TbMnO3 (space group Pnma)
functional: vdW-DF-cx
remark: 4f moments left out
spin moment of Mn: 2.99 μB
measured: ordered moment 3.95 μB (for Mn, the largest moment in an elliptical cycloid, at 12 K, by neutron diffraction, on a powder)